DFT results

crystal  space group  case  method  remark  result  observed
Ba2MgIrO6  Fm-3m  at 10 GPa  DFT (PBE)  not the ground state; doubtful  spin polarisation near the Fermi level 20.95 %  -
CON2S2  P-1  -  r²SCAN+D4  -  formation energy 0.0 eV/atom  -
VNa3O4  Pmn2_1  -  r²SCAN, of the electrons alone, at long wavelengths  -  birefringence 0.020; refractive index 1.601  -
NH4GaBr2  P1  -  r2SCAN meta-GGA  -  computed least direct gap 2.76 eV  -
GaIn3NAs3  R3m  -  DFT (PBE)  -  density 5.395 g/cm³; mean distance to the nearest neighbour 2.463 Å; lattice constant a 4.130 Å; lattice constant c 40.81 Å; mean distance from the N site to its 4 nearest neighbours 2.363 Å  -
In7GeIrO8  F-43m  -  r2SCAN meta-GGA  -  formation energy -1.5 eV/atom  -
SiTiC  Cmmm  -  DFT-LDA  -  density of states within about 0.2 eV of the Fermi level 0.531 states/eV per atom  -
TlPb2Br5  I4/mcm  -  HSE06+D3  -  volume 31 Å³/atom  -
rocksalt ScS  Fm-3m  +2.25% uniaxial strain along [110]  DFT (PBE)  -  computed band gap 0.0 eV  unstrained ScS (Fm-3m): band gap 0 eV (a metal, no gap)
MgVFe4Si2  P4/mmm  -  PBEsol, quasi-harmonic to first order  -  mean linear thermal expansion at 300 K by PBEsol 8.6 10⁻⁶/K; mean linear thermal expansion from 300 to 1000 K by PBEsol 9.6 10⁻⁶/K; mean Grüneisen parameter at 300 K by PBEsol 1.73; thermal pressure coefficient at 300 K by PBEsol 5.68 MPa/K  -
Rh2Cu5  R-3m  -  r2SCAN meta-GGA  -  magnetic moment 0.0 μB/atom  -
Ca3La3CdPb  R-3m  -  SevenNet-l3i5 (machine-learned potential)  -  formation energy -0.3 eV/atom  -
CaCu2Te2  P-3m1  -  r2SCAN meta-GGA  -  magnetic moment 0.0 μB/atom  -
Mo3W5  R32  -  EAM (force field)  -  shear modulus (Hill average) 127.3 GPa; Young's modulus (Hill average) 331.5 GPa; elastic constant C11 441.6 GPa; elastic constant C12 188.7 GPa; elastic constant C13 209.1 GPa; elastic constant C33 417.6 GPa  -
olivine-type Ca2SiSe4  -  -  r²SCAN+rVV10 with independent particles and HSE06's gap, at 589 nm  -  birefringence at 589 nm, if that lies below the direct gap 0.059; refractive index at 589 nm, if that lies below the direct gap 2.30  -
HfZrB2O  R3m  -  r2SCAN meta-GGA  -  magnetic moment 0.0 μB/atom  -
ZrZnO3  R3c  -  rigid-ion Morse (force field)  -  shear modulus (Hill average) 98.85 GPa; Young's modulus (Hill average) 250.7 GPa; elastic constant C11 308.8 GPa; elastic constant C12 114.2 GPa; elastic constant C13 123.2 GPa; elastic constant C33 283.6 GPa  -
V2ZnO6  R3  -  r2SCAN meta-GGA  -  formation energy -2.2 eV/atom  -
(10-12) Ta6C2N surface  P-31m  -  r2SCAN meta-GGA  -  surface energy 3.5 J/m2  -
HfMg2Se4  Fd-3m  -  r²SCAN+rVV10  -  volume 25 Å³/atom  -
Mg3Pr  Fm-3m  -  r2SCAN meta-GGA  -  volume 26 Å³/atom  volume 25.48 Å³/atom (diffraction)
BiBaKCl6  P-31c  -  r²SCAN+rVV10  -  density 3.33 g/cm³; energy above competing phases 113 meV/atom; cohesive energy 3.50 eV/atom  -
Rh2CaO4  Pnma  -  HSE06 hybrid DFT  -  volume 11 Å³/atom  volume 10.48 Å³/atom (diffraction)
PtS  P4_2/mmc  -  PW91  doubtful: the gap is so narrow that the bands may be crossed or inverted  computed smallest direct gap 0.140 eV  optical gap 0.8 eV (tetragonal, B17, polycrystal)